formula & symmetry & case & method & result & expt. \\
\hline
CsAgF3 & I4/mcm & - & r²SCAN+rVV10 & density 5.69 g/cm³; energy above competing phases -41 meV/atom & - \\
monoclinic silver tricyanomethanide & No. 11 & - & r²SCAN+D4 & density 2.68 g/cm³; energy above competing phases 521 meV/atom & - \\
tetragonal TlZr & No. 140 & - & r²SCAN & density 10.52 g/cm³; energy above competing phases 148 meV/atom; cohesive energy 3.90 eV/atom; states at Fermi level 0.69 per eV per atom & - \\
Nb2Al & P-3m1 & - & r²SCANh & density 6.81 g/cm³ & Nb2Al (P42/mnm): density 6.9 g/cm³ \\
YMoB4 & Pbam & - & r²SCAN & density 5.96 g/cm³; energy above competing phases -41 meV/atom; cohesive energy 6.43 eV/atom & - \\
hexagonal Al2Mg3Li3Si & No. 189 & - & r²SCAN & density 1.80 g/cm³; energy above competing phases 77 meV/atom; cohesive energy 2.52 eV/atom; states at Fermi level 0.23 per eV per atom & - \\
monoclinic indium arsenate & No. 14 & - & r²SCAN+rVV10 & density 6.58 g/cm³; cohesive energy 4.43 eV/atom & - \\
LuMgPtIn & F-43m & - & r²SCAN & density 11.00 g/cm³; cohesive energy 4.24 eV/atom; states at Fermi level 0.19 per eV per atom & - \\
orthorhombic SnNi4Ca & No. 65 & - & r²SCAN+rVV10 & density 7.29 g/cm³; energy above competing phases 41 meV/atom; cohesive energy 4.44 eV/atom; states at Fermi level 0.62 per eV per atom & - \\
rhombohedral Sn2Mg2Li & No. 166 & - & r²SCAN & density 4.16 g/cm³; cohesive energy 2.42 eV/atom; states at Fermi level 0.299 per eV per atom & - \\
rhombohedral PaSe & No. 166 & treated as non-magnetic & r²SCAN & density 10.92 g/cm³; cohesive energy 5.76 eV/atom; states at Fermi level 1.739 per eV per atom & - \\
rhombohedral CrCuF6 & No. 148 & - & r²SCAN+U & density 4.31 g/cm³; energy above competing phases -18 meV/atom & - \\
hexagonal TaTlTe3 & No. 194 & - & r²SCAN & density 7.73 g/cm³; energy above competing phases 56 meV/atom; cohesive energy 3.70 eV/atom; states at Fermi level 0.37 per eV per atom & - \\
hexagonal NbCrO2 & No. 187 & - & r²SCAN & density 6.04 g/cm³; energy above competing phases 68 meV/atom; cohesive energy 5.96 eV/atom; states at Fermi level 0.07 per eV per atom & - \\
orthorhombic Li2GeSe3 & No. 36 & - & r²SCAN & density 3.74 g/cm³; energy above competing phases 2 meV/atom; cohesive energy 3.34 eV/atom & - \\
perovskite WNaO3 & - & - & r²SCAN+rVV10 & density 7.31 g/cm³; cohesive energy 5.94 eV/atom; states at Fermi level 0.19 per eV per atom & - \\
tetragonal Fe6HfSc2 & No. 141 & - & r²SCAN & density 7.68 g/cm³; energy above competing phases -3 meV/atom; cohesive energy 4.92 eV/atom; states at Fermi level 0.21 per eV per atom & - \\
tetragonal silica & No. 119 & - & r²SCAN & density 1.59 g/cm³; energy above competing phases 45 meV/atom; cohesive energy 6.43 eV/atom & SiO2 (hexagonal): density 2650 kg/m³ (298 K); SiO2 (phase not stated): cohesive energy 1864.9 kJ/mol (standard enthalpy of atomization) \\
halite (sodium chloride) & - & - & GGA-PBEsol & density 2.206 g/cm³; mean distance to the nearest neighbour 2.802 Å; lattice constant a 5.604 Å; mean distance from the Na site to its 6 nearest neighbours 2.802 Å & density 2.17 g/cm³ (halite, from specific gravity), a = 5.64 Å (298 K) \\
rhombohedral manganese(II) sulfide & No. 166 & - & r²SCAN+rVV10 & density 3.45 g/cm³; cohesive energy 4.29 eV/atom & MnS (Fm-3m): cohesive energy 773.7 kJ/mol (298.15 K, atomisation enthalpy at 298 K); MnS (cubic): density 3.99 g/cm³ (298 K) \\
Mo3Tc & Cmcm & - & r²SCAN & density 10.46 g/cm³; energy above competing phases 35 meV/atom; cohesive energy 5.75 eV/atom; states at Fermi level 0.97 per eV per atom & - \\
orthorhombic lutetium phosphate & No. 63 & - & r²SCAN & density 5.79 g/cm³; cohesive energy 6.34 eV/atom & LuPO4 (I41/amd): density 6.5 g/cm³ (single crystal, Ce-activated) \\
orthorhombic In2GeP2 & No. 44 & - & r²SCAN & density 4.81 g/cm³; energy above competing phases 41 meV/atom; cohesive energy 3.35 eV/atom & - \\
monoclinic VMnOF4 & No. 9 & - & GGA-PBE & density 3.57 g/cm³; cohesive energy 4.97 eV/atom & - \\
rhombohedral Ti3Na2Br8 & No. 166 & - & r²SCAN+rVV10 & density 3.85 g/cm³; energy above competing phases 35 meV/atom; cohesive energy 3.68 eV/atom & - \\
rhombohedral MoScO3 & No. 155 & - & r²SCAN+U & density 5.28 g/cm³; energy above competing phases 19 meV/atom & - \\
hexagonal ThTl2F6 & No. 189 & - & optB86b-vdW & density 7.96 g/cm³; energy above competing phases -2 meV/atom & - \\
tetragonal CoFeYGe2 & No. 119 & - & r²SCAN & density 7.06 g/cm³; energy above competing phases 39 meV/atom; cohesive energy 4.73 eV/atom; states at Fermi level 0.39 per eV per atom & - \\
tetragonal Zn2Pt & No. 123 & - & r²SCAN & density 10.43 g/cm³; energy above competing phases 16 meV/atom; cohesive energy 3.37 eV/atom; states at Fermi level 0.24 per eV per atom & - \\
cubic CoNi3O4 & No. 221 & - & r²SCAN & density 6.74 g/cm³; cohesive energy 4.79 eV/atom & - \\
LiMg5NiMnO8 & Immm & - & r²SCAN+rVV10 & density 4.24 g/cm³; energy above competing phases 36 meV/atom; cohesive energy 5.20 eV/atom & - \\
orthorhombic ReNiBiO6 & No. 33 & - & r²SCAN+U & density 8.39 g/cm³; energy above competing phases 26 meV/atom & - \\